Computed values

r²SCAN run on (21-31)-oriented Ti2Hf surface (P6/mmm, hexagonal) finished: work function = 3.43 eV
r2SCAN+SOC run on (110)-oriented AlMoTi2 surface (P4/mmm, tetragonal), slab thickness = 9.1 Å finished: surface energy γ = 2.26 J/m2
PET-OMat-S (machine-learned potential) run on face-centered tetragonal In, -0.8% strain applied along the [110] axis finished: V/N = 27.5 Å³/atom; vs expt.: unstrained In (I4/mmm): volume = 25.49 Å³/atom (diffraction)
r²SCAN run on Pu2CuLiO2Se2 (P-4m2, tetragonal) finished: saturation magnetic polarisation J_s = 0.84 T
r²SCAN run on (100)-oriented Ir3HfY2 surface (P4/mmm, tetragonal), terminated by half a plane of Ir, with Y2Hf beneath finished: work function = 3.79 eV
r²SCAN run on AuCsF6 (R-3m, rhombohedral) (remark: without LO-TO splitting) finished: highest phonon wavenumber at q = 0 (without LO–TO splitting) = 627 cm-1; vs expt.: AuCsF6 (R-3): highest zone-centre phonon = 640 cm⁻¹ (powder, infrared absorption)
r²SCAN run on Sn4InMg4 (I4/m, tetragonal) finished: density = 5.24 g/cm^3
HSE06 run on In4Sb3P (I-42m, tetragonal) finished: theoretical minimum direct band gap = 0.45 eV, density = 5.48 g/cm^3, decomposition energy ΔE_d (compound minus competing phases) = 25 meV/atom
r2SCAN+rVV10 run on BaPt4GaGe (Cmmm), (110) surface finished: surface energy γ = 1.17 J/m2
r²SCAN run on PdTl2Na2O6 (C2/m, monoclinic) finished: electron effective mass at 2° from the a axis = 0.47 mₑ, effective electron mass in the b direction = 0.50 mₑ, conduction-band effective mass at 2° from the normal to the (001) plane = 0.57 mₑ
r2SCAN+rVV10 run on CuAlSnSe4 (I-4) finished: rigidity modulus = 24 GPa, E = 60 GPa
r²SCAN run on (0001)-oriented TiTlS2 surface (P63/mmc, hexagonal) finished: surface energy γ = 0.24 J/m2